First-principles data

TPSS gives FeHf₂NbO₈ (Cmm2) (remark: doubtful: it includes the strain energy of another functional's geometry) a ΔH_f of -2.69 eV/atom.

PBEsol gives Hf₂Ag (I4/mmm) a ΔH_f of -0.14 eV/atom.

PBE gives Sr₄Te₃O (Pm3̄m) a theoretical band gap of 1.31 eV.

PBEsol gives CaMg2Sb2 (P-3m1) (-1% biaxial strain in the (0001) plane) a conduction-band effective mass of 0.30 m₀.

vdW-DF gives CuAg₃I₄ (P4̄3m) a ΔH_f of -0.48 eV/atom.

PBE predicts that NaCrTe₂ (R3̄m) has a magnetization M of 0.00 Bohr magnetons per atom. Experimentally, NaCrTe2 (P-3m1) has a saturation moment per atom of 0.65 μB (single crystal, in a saturating field, 2 K, SQUID magnetometry).

r2SCAN gives BaCdSn (C2/m) a ΔH_f of -0.63 eV/atom.

PBE gives Pb₂SnTiO₆ (Amm2) (remark: doubtful: it includes the strain energy of another functional's geometry) a ΔH_f of -1.79 eV/atom.